Computed values

According to r²SCAN+rVV10, C9H8N2O (P21) has a calculated band gap of 2.73 eV.
According to HSE, SiTeCl (C2/m) has a calculated band gap of 2.17 eV.
At the r²SCAN level, LiMg4RhF12 (P21212) shows a calculated band gap of 2.77 eV.
According to HSE, Li2AgSbSe4 (I-4) has a calculated band gap of 1.79 eV.
According to HSE, HgMn5Br12 (C2/m) has a calculated band gap of 3.21 eV.
At the r²SCAN level, cadmium tellurite (P21/c) shows a calculated band gap of 3.49 eV. In experiments on CdTeO3 (phase not stated), the band gap is 3.9 eV (direct).
At the HSE level, Ti15Cd6Bi2As (Fmmm) shows a calculated band gap of 0.00 eV.
At the HSE level, C14H18CuIN4S2 (C2/c) shows a calculated band gap of 3.31 eV.
At the r²SCAN level, ordered Ga0.2Al0.8As (R3m) shows a calculated band gap of 1.74 eV.
According to HSE, C8H8CuN4NaO2Se4 (P21/c) has a calculated band gap of 1.25 eV.
According to HSE, K2H4TeO6 (C2/c) has a calculated band gap of 4.87 eV.
At the r²SCAN level, Pt2AgSn (P4/mmm) shows a calculated band gap of 0.00 eV.
At the HSE level, MnGaSe3 (C2/m) shows a calculated band gap of 0.47 eV.
According to HSE, Sc2NiOs3 (R-3m) has a calculated band gap of 0.00 eV.
According to HSE, the HfNbAg (100) surface (P4/nmm) (film 8.5 angstroms in thickness) has a calculated band gap of 0.00 eV.
At the MS-PBEl level, C5FeSe5 (C2/c) shows a calculated band gap of 1.71 eV.
According to HSE, LaSc3S6 (P21/m) has a calculated band gap of 1.45 eV.
At the r²SCAN+SOC level, MgZr3Zn2NiAl2 (Amm2) shows a calculated band gap of 0.00 eV.
According to r²SCAN, YW3B4 (Pmm2) has a calculated band gap of 0.00 eV.
According to HSE, Ag2BiO3 (Pnna) has a calculated band gap of 0.00 eV. When Ag2BiO3 (orthorhombic Pnn2) is measured, the band gap is 1.25 eV (ceramic, spectroscopic ellipsometry).
According to r²SCAN+rVV10, Rb3ScS3 (C2/m) has a calculated band gap of 2.91 eV.
At the HSE level, the HfVO4 (100) surface (Pmmm) (film 7.7 angstroms in thickness) (remark: doubtful) shows a calculated band gap of 1.63 eV.
At the r²SCAN+rVV10 level, Sr2LaUS6 (P21/c) shows a calculated band gap of 1.45 eV.
At the HSE level, manganese(II) sulfite (R-3) shows a calculated band gap of 5.51 eV.